DFT results

In the lab, unstrained Al4C4Si (hexagonal wurtzite-type Al4C4Si, P63mc) shows a smallest direct gap of 3.2 eV (phase modulated spectroscopic ellipsometry).
Task: estimate the HSE06 result for alpha-Al₄C₄Si ((0001)-plane biaxial strain: -0.75%).
Answer: computed lowest direct band-gap energy E_dir 2.676 eV, strain-induced change in total energy 1.976 meV atom⁻¹ and mean in-plane normal stress in the tension-positive convention -3.839 GPa

Task: estimate the r²SCAN result for CoIrLa₆Pt₂ (space group R3).
Answer: bulk modulus 57 GPa